At the r2SCAN+rVV10 level, Cu2MgSnTe4 (I-4) shows a shortest Cu–Te distance of 2.56 angstrom, a shortest Mg–Te distance of 2.77 angstrom and a shortest Sn–Te distance of 2.80 angstrom.
At the r2SCAN+rVV10 level, Rb6IBr5 (C2/m) shows an average self-force constant of Rb of 29 N/m, an average self-force constant of I of 33 N/m and an average self-force constant of Br of 27 N/m.
According to r²SCAN, Pb4IF7 (Cmcm) has a volume per atom of 19.1 Å^3/atom.
According to HSE, NaP (P2_12_12_1) has a computed min. direct gap of 1.634 eV.
At the r²SCAN level, Ba2Pd5Sb (I4mm) shows an antimony 5p occupation number per atom of 3.7 and a Sb 5p-band center vs. EF (occupied states) of -3.00 eV.
At the r²SCAN level, hexagonal Sc3In (P6_3/mmc) shows a volume per atom of 23.1 Å^3/atom. As measured, it has a volume of 23.13 Å³/atom (diffraction).
According to mTASK, Y2InAlN4 (C2/m) (remark: doubtful) has an effective mass of electrons of 0.47 m0.
According to LDA, Pd substituting for Ir in RuIr3 (P63/mmc) (1 in 18) (remark: doubtful: it includes the strain energy of another functional's geometry) has a substitutional energy of 0.47 eV.